Task: estimate the a hydrogen-like model (on r2SCAN's band mass) result for strontium on the lanthanum site in orthorhombic LaAcO₂Te (No. 63) (remark: a hydrogen-like estimate).
Answer: defect acceptor level above the valence band edge 0.02 eV and depth ΔE of the deepest defect level from the closer of Ec and Ev 0.02 eV

Task: estimate the r²SCAN result for Mg4ZnO5 (I4/m).
Answer: calculated E_gap 4.1 eV

Task: estimate the r2SCAN+U result for monoclinic NaFe₂O₄ (No. 10).
Answer: magnetic moment 1.0 μ_B/atom

Task: estimate the PBEsol result for tetragonal MoCu₂Ga₄ (No. 139).
Answer: logarithmic average phonon frequency ω_log 14.8 meV, intrinsic London penetration depth 47 nm, coherence length ξ of the defect-free superconductor 3868 nm and λep⟨(ħω)²⟩ 121 meV²

Task: estimate the PBEsol on HSE06 bands + spin-orbit coupling result for PtS (P42/mmc) (+1% uniaxial strain along [001]).
Answer: electron mobility (directional average, 300 K) 376.3 cm² V⁻¹ s⁻¹, longitudinal electron mobility (parallel to stress, 300 K) 633.6 cm² V⁻¹ s⁻¹ and μn (⊥ stress, avg., 300 K) 247.6 cm² V⁻¹ s⁻¹

Q: What does PBEsol give for InGaAlAs3 (Cm)?
A: The mh* (harmonic average over directions) is 0.093 m_0.

In experiments on unstrained Si3N4 (P31c), the volume is 10.49 Å³/atom (diffraction).
Task: estimate the PET-OMat-S (machine-learned potential) result for alpha-Si₃N₄ (No. 159) (-1.6% uniaxial strain along [11-20]).
Answer: atomic volume 11 Å^3/atom

Measurements on unstrained HfO2 (phase not stated) find an electronic permittivity of 4 (from refractive index squared).
Q: What does PBEsol give for HfO2 (P42/nmc) (-0.5% biaxial strain in the (001) plane)?
A: The average ε∞ is 5.130.

Task: estimate the r2SCAN+rVV10 result for TlMg2Br6 (P-1).
Answer: atomic volume 29 Å^3/atom

Q: What does MACE-MPA-0 (machine-learned potential) give for D022 VAl3 (I4/mmm) (-0.8% uniaxial strain along [110])?
A: The lowest ω_opt(Γ) (< 0 if imaginary) is 199.4 cm-1.

Q: What does GLLB-SC give for tetragonal Sr₂ZnN₂ (No. 139) (at 10 GPa)?
A: The calculated smallest valence-to-conduction band gap at the same k-point is 2.365 eV.

Q: What does BEEF-vdW give for Li2NiGe (F-43m) (compare: structure)?
A: The BEEF-vdW formation energy is -0.353 eV atom⁻¹, the σ(ΔEf) over the BEEF-vdW ensemble is 0.097 eV atom⁻¹, the standard deviation σ of ΔE vs. the lower-energy crystal structure in the trial report is 16 meV/atom and the fraction of the ensemble placing it below the lower-energy structure in its trial report is 25 %.

Task: estimate the r²SCAN result for LaYS (P4/nmm).
Answer: heat of formation -1.5 eV atom⁻¹

Q: What does PET-OMat, anharmonic (SCPH), static frequency at 300 K, on a structure that the potential relaxed and DFT didn't give for cubic Ba₄Cu₃Si₂₀ (No. 223) (temperature: 300)?
A: The static SCPH frequency of the lowest zone-center optical mode at 300 K using an MLIP is 48 cm-1.

Q: What does HSE (33% exact exchange) defect energies in mass action give for SnSe:Na ([Na] = 10^18.85 cm⁻³, growth temperature 300 °C, anion share 1) (remark: in holes, at the solubility limit)?
A: The log₁₀ of the upper limit on doping in cm⁻³ is 18.76.

Q: What does r²SCAN give for tetragonal UNiAs₂ (No. 129)?
A: The largest atom-resolved magnetic moment is 2.18 μB, the saturation magnetic polarisation Js is 0.00 T, the modulus of the electron spin polarization P(EF) is 0.0 % and the energy of the lowest non-ferromagnetic order relative to the ferromagnetic state is -13 meV per magnetic atom.

Task: estimate the r2SCAN+rVV10 result for RhTe2 (Pa-3).
Answer: magnetic moment 0.0 μ_B/atom

As measured, TiN (Fm-3m) at ambient pressure has a resistivity of 21.7 μΩ cm (bulk).
Q: What does PBEsol give for rock salt TiN (No. 225) (at 1.5 GPa)?
A: The intrinsic resistivity at 300 K is 14 micro-ohm cm.

Experimentally, Cu2O (Pn-3m) has a band gap of 2.17 eV (cuprite).
Task: estimate the RPBE result for cuprite Cu₂O.
Answer: calculated smallest valence-to-conduction band gap at the same k-point 0.377 eV

Q: What does r2SCAN+rVV10 give for trigonal Zn(IO₃)(NO₃) (No. 143)?
A: The atomic volume is 13 Å^3/atom.

Task: estimate the r²SCAN result for cubic Mo₃Mn (No. 223).
Answer: calculated E_gap 0.0 eV

Task: estimate the PET-OMat, quasi-harmonic to first order, on a structure that the potential relaxed and DFT didn't result for trigonal LaDyO₃ (No. 156).
Answer: direction-averaged linear CTE at 300 K (MLIP) 12.8 ppm/K, mean linear thermal expansion coefficient from 300 to 1000 K predicted by a machine-learning potential 13.8 ppm/K, Grüneisen γ (300 K, ML potential) 1.87, thermal pressure coefficient αK_T at 300 K (MLIP) 4.33 MPa/K, MLIP-predicted coefficient of thermal expansion αa at 300 K 10.8 ppm/K and linear thermal expansion coefficient along the b axis at 300 K from a machine-learned potential 10.8 ppm/K

Q: What does r²SCAN give for trigonal TiMoGeB₂ (No. 156)?
A: The density is 6.88 g/cc, the formation energy ΔEcp relative to the most competing phases is 100 meV/atom, the cohesive energy Ec is 5.94 eV atom⁻¹ and the electronic density of states at the Fermi level N(EF) is 0.27 per eV per atom.

Task: estimate the HSE06 result for rhombohedral PbMg(CO₃)₂ (No. 148).
Answer: calculated E_gap 5.8 eV